DFT results

Q: What does hybrid DFT (HSE06) give for Cs2RbAg3As2 (space group R-3m, rhombohedral)?
A: The theoretical least direct gap is 2.21 eV.

Q: What does hybrid DFT (HSE06) give for CsLi2BrCl2 (space group Immm, orthorhombic)?
A: The theoretical least direct gap is 6.37 eV.

Q: What does HSE06+D3 give for KSbS2 (space group Pc)?
A: The theoretical least direct gap is 2.17 eV, the density is 3.57 g/cm³ and the energy above competing phases is 58 meV/atom.
Experimentally, KSbS2 (C2/c) has a band gap of 1.67 eV (polycrystal, 300 K, database entry flagged as not calculated) and a density of 3.19 g/cm³ (direct density measurement).

Q: What does hybrid DFT (HSE06) give for Ca2ThI6 (space group P3m1)?
A: The theoretical least direct gap is 1.00 eV.

Q: What does DFT (r2SCAN) give for HfCdAs2 (space group P-4m2, tetragonal)?
A: The theoretical least direct gap is 1.81 eV.

Task: estimate the hybrid DFT (HSE06) result for V2MoO8 (space group P1, triclinic).
Answer: theoretical least direct gap 3.97 eV

Task: estimate the hybrid DFT (HSE06) result for scheelite-type SrZnF4.
Answer: theoretical least direct gap 7.61 eV

Task: estimate the DFT (r2SCAN) result for Zr3Ni3Sb4 (space group I-43d, cubic).
Answer: theoretical least direct gap 0.76 eV

Task: estimate the hybrid DFT (HSE06) result for CaWO4 (space group I41/a).
Answer: theoretical least direct gap 5.70 eV

Task: estimate the hybrid DFT (HSE06) result for Na4BiH (space group Cmc21, orthorhombic).
Answer: theoretical least direct gap 1.50 eV

Task: estimate the DFT (r2SCAN) result for Ba5P2Br4 (space group C2/m, monoclinic).
Answer: theoretical least direct gap 1.48 eV

Q: What does hybrid DFT (HSE06) give for SrBrCl (space group P4/nmm, tetragonal)?
A: The theoretical least direct gap is 5.65 eV, the density is 3.87 g/cm³ and the energy above competing phases is 37 meV/atom.

Q: What does r²SCAN+U give for Cs2RbVCl6 (space group Fm-3m)?
A: The theoretical least direct gap is 1.70 eV.

Q: What does hybrid DFT (HSE06) give for Zn2P2S6 (space group C2/m)?
A: The theoretical least direct gap is 3.57 eV.

Q: What does hybrid DFT (HSE06) give for KCdP (space group P63/mmc, hexagonal)?
A: The theoretical least direct gap is 1.03 eV.

Q: What does hybrid DFT (HSE06) give for KMo2F7 (space group C2)?
A: The theoretical least direct gap is 4.00 eV.

Task: estimate the r²SCANh result for Sr2ScNbO6 (space group Fm-3m).
Answer: theoretical least direct gap 4.13 eV, density 5.16 g/cm³ and energy above competing phases 20 meV/atom

Task: estimate the hybrid DFT (HSE06) result for AgZn2GaSe4 (space group I-42m, tetragonal).
Answer: theoretical least direct gap 1.89 eV

Task: estimate the hybrid DFT (HSE06) result for (SBr3)(BBr4) (space group Pc).
Answer: theoretical least direct gap 2.62 eV

Task: estimate the hybrid DFT (HSE06) result for Li2MgO2 (space group P-3m1, trigonal).
Answer: theoretical least direct gap 6.82 eV

Q: What does hybrid DFT (HSE06) give for ScSiO2(PO4) (space group P1, triclinic)?
A: The theoretical least direct gap is 7.16 eV.

Task: estimate the hybrid DFT (HSE06) result for Hg2SnF6 (space group P-1, triclinic).
Answer: theoretical least direct gap 3.81 eV

Q: What does hybrid DFT (HSE06) give for RbNH2SO3 (space group Pbca, orthorhombic)?
A: The theoretical least direct gap is 7.26 eV.

Task: estimate the hybrid DFT (HSE06) result for HfGeF8 (space group C2/c).
Answer: theoretical least direct gap 7.99 eV

Q: What does hybrid DFT (HSE06) give for Ruddlesden-Popper Sr2TiO4 (space group I4/mmm)?
A: The theoretical least direct gap is 3.72 eV.

Q: What does r²SCAN+U give for MnCrO3 (space group Pna21, orthorhombic)?
A: The theoretical least direct gap is 0.25 eV.

Q: What does DFT (r2SCAN) give for Li3Er3Sb4 (space group I-43d) (remark: 4f levels left out)?
A: The theoretical least direct gap is 0.51 eV.

Q: What does hybrid DFT (HSE06) give for pyrochlore Cd2Os2O7?
A: The theoretical least direct gap is 1.66 eV and the density is 9.03 g/cm³.
As measured, Cd2Os2O7 (Fd-3m) has a smallest direct gap of 0.15 eV (cubic pyrochlore, single crystal, optical conductivity).

Q: What does hybrid DFT (HSE06) give for BaNdGaO4 (space group P212121) (remark: 4f levels left out)?
A: The theoretical least direct gap is 5.49 eV.

Task: estimate the DFT (r2SCAN) result for K2BeSnSb2 (space group R3m, rhombohedral).
Answer: theoretical least direct gap 1.41 eV

Q: What does hybrid DFT (HSE06) give for Cu2ZnO2 (space group I4/mmm, tetragonal)?
A: The theoretical least direct gap is 2.43 eV.

Task: estimate the hybrid DFT (HSE06) result for V2WO6 (space group P42/mnm).
Answer: theoretical least direct gap 2.14 eV